Values from experiment

compound, source, conventional cell volume
"KNaAl2As2O9 (Pnma, Z = 4, diffraction)", measured, "774.1 Å³, or 12.90 Å³ per atom"
"Ga4Bi2O9 (Pnma, 60 atoms per cell, 293 K, diffraction)", measured, "619.3 Å³, or 10.32 Å³ per atom"